Simulation summary

According to r²SCAN+rVV10, C31H41ClCuN5O (P1) has a volume of 8.9 Å3/atom.
According to r2SCAN meta-GGA, CsCl2F (Pnma) has a volume of 28.3 Å3/atom.
At the r²SCAN+rVV10 level, BiAtCl2 (C2/m) shows a volume of 35.9 Å3/atom.
According to HSE06 hybrid DFT, Pb2BiNbO6 (C2/m) has a volume of 15.0 Å3/atom.
According to r2SCAN meta-GGA, Na4CaP6O18 (C2/c) has a volume of 12.7 Å3/atom. When it is measured, the volume is 12.81 Å³/atom (293 K, diffraction).
At the r²SCAN+D3(BJ) level, Pt2Se3Te (C2/m) shows a volume of 21.7 Å3/atom.
According to r2SCAN meta-GGA, wurtzite zinc(II) selenide (starting from the wurtzite structure) has a volume of 22.8 Å3/atom. Measurements on it find a volume of 22.39 Å³/atom (diffraction).
At the DFT-LDA level, α-TiPt shows a volume of 14.8 Å3/atom. Measurements on TiPt (Pm-3m) find a volume of 16.26 Å³/atom (diffraction).
According to r²SCAN+U+rVV10, MnAuBr4 (P-1) has a volume of 28.0 Å3/atom.
At the DFT (PBEsol) level, LuSc2Ga2N5 (R-3m) shows a volume of 10.9 Å3/atom.
According to DFT-LDA, Ga4Te5Se (Cm) has a volume of 28.4 Å3/atom.
According to r2SCAN meta-GGA, Ca2Pt4Ga3Sb (P-4m2) has a volume of 19.7 Å3/atom.